Ca$_{3}$Co$_{2}$PdN$_{2}$ (P-4m2) by r²SCAN => rigidity modulus 45 GPa, elastic modulus (E) 117 GPa
a-HfSiO$_{4}$, hafnium-site tantalum, mean over sites by HSE (remark: this method failed its lab check; a learned potential made the glass) => (+1/0) level relative to the valence band maximum 4.52 eV, donor ionization energy (+1/0) 1.42 eV, acceptor ionization energy (0/-1) 5.06 eV, (0/-1) level's depth below the conduction band minimum 0.88 eV, (+1/-1) level relative to the valence band maximum 4.79 eV, (+1/-1) level's depth below the conduction band minimum 1.15 eV
Ru$_{7}$IrO$_{16}$ (Immm), isolated Cu solute atom by r²SCAN (remark: it replaces Ru) => ΔH$_{soln}$ (at solute saturation) 0.72 eV, change in volume on solute incorporation -1.2 Å³ per solute atom, μ$_{solute}$ -0.5 Bohr magnetons
Ba$_{2}$IrO$_{4}$ (I4$_{1}$/acd), at 300 K by r²SCAN (remark: metallic, and in good metals electrons carry most of the heat; the lattice part leaves out scattering by electrons, so may be too high) => κ$_{lat}$ (a axis) 3.2 W m⁻¹ K⁻¹, b-direction phonon thermal conductivity k$_{ph}$ 3.2 W m⁻¹ K⁻¹, κ$_{L}$ along c 1.8 W m⁻¹ K⁻¹
Mg$_{3}$BN$_{3}$ (P4/mmm) by GGA-PBEsol => volume 10.6 Å3/atom; vs expt.: Mg3BN3 (P63/mmc): volume = 12.46 Å³/atom (diffraction)
CaMg3In4 (P4/mmm) by r²SCAN => ε$_{1}$ at 633 nm -19, optical dielectric constant (imaginary part, 633 nm) 12
AsTeCl (P3m1), at 300 K by r2SCAN+rVV10 => v$_{median}$ of heat carriers along the axis of smallest κ 1.2 km/s, median heat-carrier lifetime in the least thermally conductive direction 18 ps
cubic CaTiO$_{3}$, free carriers (electrons) by r2SCAN with spin–orbit coupling => maximum power factor divided by relaxation time at room temperature 22 ×10¹⁰ W/(m K² s), maximum power factor divided by relaxation time at 600 K 64 ×10¹⁰ W/(m K² s), maximum power factor divided by relaxation time at 900 K 100 ×10¹⁰ W/(m K² s)
RbCdScS$_{3}$ (P2$_{1}$/m) by r2SCAN+rVV10 => energy above hull (E$_{hull}$) 72 meV/atom, cohesive energy (E$_{coh}$) 4.14 eV per atom, D$_{calc}$ 3.66 g/cm³
HgCdTe$_{2}$(001) [zincblende (100)] grown on Ge(100) by r2SCAN+rVV10 => separation work 0.776 J m-2, shortest interfacial contact distance 2.53 Å, dipole-induced potential shift at the interface -0.198 eV
Eu$_{3}$SbO$_{7}$ (Cmcm) by r2SCAN shifted to the HSE06 gap => n(0) 2.02, electronic contribution to the dielectric constant 4.07, refractive index at 589 nm 2.10, Δn (long-wavelength limit) 0.054, birefringence Δn at 589 nm 0.068, Abbe's number 13
La3NiGeS7 (P1) by HSE => theoretical band-gap energy 2.24 eV
rhombohedral DyOF, fluorine-site sulfur by r2SCAN with HSE06 band edges (remark: further charges may be stable) => emission FWHM at room temperature for electron capture in charge state 0 0.66 eV
RaCoO$_{3}$ (P6$_{3}$/mmc) by r2SCAN+U => electric field gradient (EFG) V$_{zz}$ at oxygen nuclei -12.8 ×10²¹ V/m², η of the EFG at O 0.21, absolute value of the nuclear quadrupole coupling constant of oxygen 7.91 MHz, maximum oxygen nuclear quadrupole resonance (NQR) frequency 2.35 MHz
Na$_{3}$PaNp$_{2}$Te$_{6}$ (C2/m) by r2SCAN+rVV10 => Pa spin moment magnitude (with SOC) 1.28 Bohr magnetons, Np spin moment magnitude (with SOC) 3.77 Bohr magnetons, net spin magnetisation including spin-orbit coupling 9.68 μB per formula unit
wurtzite-derived Zn$_{3}$WN$_{4}$ by r²SCAN => static k value 12.3
Cd$_{2}$HfO$_{4}$ (C2/m), +2.25% biaxial strain in the (001) plane by optB88-vdW => lowest optical phonon frequency at Γ (imaginary shown as negative) 33.46 cm⁻¹
CaAu$_{4}$InGa$_{2}$ (R-3m) by r²SCAN => energy width ΔE of the hyperbolic window 0.00 eV, avg. Im ε$_{inter}$ for λ from 800 to 2500 nm 47
LiZrSe$_{2}$ (P-3m1), -0.75% uniaxial strain along [0001] by HSE => lowest optical phonon frequency at Γ (imaginary shown as negative) 146.8 cm⁻¹
Mg3HfPd4 (P4/mmm) by r²SCAN (remark: metallic, and in good metals electrons carry most of the heat) => ratio of bulk modulus to shear modulus 3.17, v$_{l}$ 4.13 km/s, transverse speed of sound 1.95 km/s, average acoustic velocity 2.19 km/s, T$_{Debye}$ 256 K, minimum lattice contribution to the thermal conductivity 0.69 W m⁻¹ K⁻¹
Ir(111)/litharge-structured PbO(001) interface by r2SCAN+rVV10 with HSE06 band edges => electron barrier height 0.78 eV
Ta$_{2}$MnCo (Fm-3m) by r²SCAN => DOS at E$_{F}$ 0.31 per eV per atom
EuCdSn(10-11) surface (P6$_{3}$mc), terminated by Cd over Sn by r²SCAN => work function φ 3.42 eV
BSe (P63/mmc) by r2SCAN+rVV10 => volume 13.3 Å3/atom
ordered In$_{0.25}$Al$_{0.75}$P (Pmm2), on the lattice of InAl3As4 by HSE => theoretical smallest direct gap 2.334 eV
CuGa2AsTe2 (I-4m2), (116) surface, ending in CuGa2AsTe2 over CuGa2AsTe2, from the bulk band edges by r2SCAN+rVV10 => surface ionization energy 4.70 eV
YBi$_{2}$ (I4/mcm) by r2SCAN+rVV10 => DOS at E$_{F}$ 0.39 per eV per atom
ordered Sc$_{2}$Hf$_{0.5}$Ti$_{0.5}$Ir$_{3}$ (C2/m), -1% biaxial strain in the (100) plane by HSEsol => DOS within ~0.4 eV of E$_{F}$ 0.277 states/eV per atom, energy relative to the unstrained structure 4.039 meV/atom, direction-averaged in-plane stress σ$_{ip}$ (positive for tension) -4.093 GPa
ordered ZrWAl$_{0.75}$Ga$_{0.25}$ (Amm2), on the lattice of Zr4Nb4Al3Ga by GGA-PBEsol => lowest optical phonon frequency at Γ (imaginary shown as negative) -31.31 cm⁻¹
Mo$_{2}$NiP$_{3}$ (C2/m) by r²SCAN => ε$_{1}$ at 633 nm 6.7, optical dielectric constant (imaginary part, 633 nm) 23
K2NiF4-type Ca$_{2}$SiO$_{4}$, native silicon interstitial, in the growth that favours it most by r2SCAN with HSE06 band edges => defect formation energy at the valence band maximum (q = -2) 16.79 eV, defect formation energy at the valence band maximum (q = -3) 23.84 eV
CeMgPdSi$_{2}$ (I-4m2) by r²SCAN => E$_{f}$ -0.78 eV per atom